[r2SCAN meta-GGA] K2GaBO4 (space group F-43m), at 7.5 GPa: atomic volume = 12.7 Å3/atom
[r2SCAN meta-GGA] laitakarite (Bi4Se3) (space group R-3m): ΔE_f = -0.30 eV/atom
[PET-OMAD-S (machine-learned potential)] AlB2-type yttrium diboride (space group P6/mmm): modulus of rigidity (Hill average) = 139.6 GPa, polycrystalline Young's modulus (Hill) = 321.5 GPa, elastic constant C11 = 329.1 GPa, elastic constant C12 = 50.51 GPa, elastic constant C13 = 78.30 GPa, elastic constant C33 = 312.6 GPa
[r2SCAN meta-GGA] LaPd₂Al₃ intermetallic (space group P6/mmm): phonon-limited resistivity at room temperature along the most conductive direction (r2SCAN) = 14.37 uOhm cm, resistivity ratio of the least conductive to the most conductive direction at the r2SCAN level = 1.13, Ziman resistivity ρ_e-ph at T = 77 K (r²SCAN) = 2.52 uOhm cm, temperature coefficient of the phonon-limited resistivity at room temperature in r2SCAN = 0.364 % per K, Drude transport lifetime τ_tr at room temperature = 10.1 fs, Drude plasma frequency calculated with r2SCAN = 5.57 eV
[r2SCAN meta-GGA] K₂SiP₂ (space group Ibam): atomic volume = 27.2 Å3/atom
[PBEsol+DMFT at 600 K with a fixed double counting] LuCo5 (space group P6/mmm), double counting: fixed, kelvin: 600: share of the density of states projected onto magnetic ions at the poorer gap edge in dynamical mean-field theory (0 if there is no gap or a wide band sets it) = 0.0 %, DMFT average long-lived local moment per Co atom = 0.7 μ_B
[DFT (PBEsol)] YCo2H6 (space group Fm-3m): ΔE_f = -0.34 eV/atom
[DFT (PBE)] LiInO2 (space group I41/amd): high-frequency dielectric constant = 4.47, wavenumber of the lowest optical phonon at the Γ point = 119 cm-1, highest Γ-point phonon frequency including LO–TO splitting = 624 cm-1, total width of the hyperbolic bands = 409 cm-1
[r²SCAN+rVV10] brucite-type zinc(II) hydroxide: atomic volume = 7.9 Å3/atom [experimental value: Zn(OH)2 (P212121): volume 10.72 Å³/atom (298 K, diffraction)]
[r²SCAN+rVV10] Hg₅P₂Cl₄ (space group I4̄): net magnetization = 0.00 μB/atom
[r2SCAN meta-GGA] B6Sb (space group R-3m): atomic volume = 10.4 Å3/atom
[DFT-LDA] 3C-silicon carbide: theoretical direct band gap = 4.514 eV [experimental value: smallest direct gap 6.0 eV (cubic, 300 K)]